Simulation summary

r2SCAN run on YPS (space group No. 62) finished: interband onset = 0.54 eV, sunlight absorbed by an opaque piece = 66 %, daylight through a 10 nm film = 46 %, width of hyperbolic range = 0.00 eV, mean interband ε2 from 800 to 2500 nm = 2.8
r2SCAN run on In2Mg2Br5Cl (space group No. 139) (remark: doubtful: the cell and its end members may not have kept one structure) finished: energy of mixing from MgInCl3 and MgInBr3 in the Pm-3m structure = 0.884 meV/atom
HSE06 run on CrCd2LiF8 (space group No. 65) finished: sizes of the largest moments within atomic spheres (Cr) = 2.44 μB
SevenNet-l3i5 (machine-learned potential) run on TaHf3P4 (space group No. 156) finished: elastic constant C44 = 101.4 GPa, Poisson's ratio (Hill average) = 0.314, longitudinal speed of sound in a polycrystal = 4.877 km/s, transverse speed of sound in a polycrystal = 2.541 km/s, elastic Debye temperature = 325.9 K
r2SCAN run on ZnAu2(SO4)4 (space group Fdd2) finished: field gradient Vzz (Zn) = -1.25 ×10²¹ V/m², field gradient's asymmetry (Zn) = 0.63, quadrupole coupling size (Zn) = 3.69 MHz, highest NQR line (Zn) = 1.04 MHz
r²SCAN+DMFT at 600 K with a fixed double counting, paramagnetic run on Fe17Th2 (space group No. 166) finished: paramagnet's gap by DMFT = 0.0 eV, largest instantaneous local moment along one axis by DMFT = 2.29 μB, paramagnet's largest lasting local moment along one axis by DMFT = 1.54 μB
r2SCAN run on AgCu2Pd2Y (space group No. 44) finished: mean Bader charge (Y) = 1.77 e, mean Bader charge (Pd) = -0.67 e, mean Bader charge (Cu) = -0.10 e, mean Bader charge (Ag) = -0.23 e
r2SCAN run on Pa8MgS17 (space group No. 12) finished: states at Fermi level with spin-orbit coupling = 0.61 per eV per atom
r²SCAN+rVV10 run on Cr5LiTe8 (space group No. 216) finished: sizes of spin moments (with spin-orbit coupling, Te) = 0.20 μB, net spin moment (with spin-orbit coupling) = 15.24 μB per formula unit
revPBE+D3 run on triclinic CuWO4 (space group P-1) finished: spin moment of Cu = 0.57 μB [observed: ordered moment = 0.67 μB (triclinic cuproscheelite, for Cu)]
rVV10 run on Sn4TiS9Se (space group No. 8), ultrathin sheet, 2 layers finished: cleavage energy = 0.38 J/m2
r²SCAN+rVV10 run on amorphous Ge12Sb26Se13S49 (at.%) (remark: a learned potential made the glass; its conductivities tend to be high) finished: Cahill-Pohl minimum thermal conductivity at 300 K = 0.30 W/(m K), Cahill-Pohl minimum thermal conductivity at high temperature = 0.31 W/(m K), longitudinal speed of sound = 2.45 km/s, transverse speed of sound = 1.35 km/s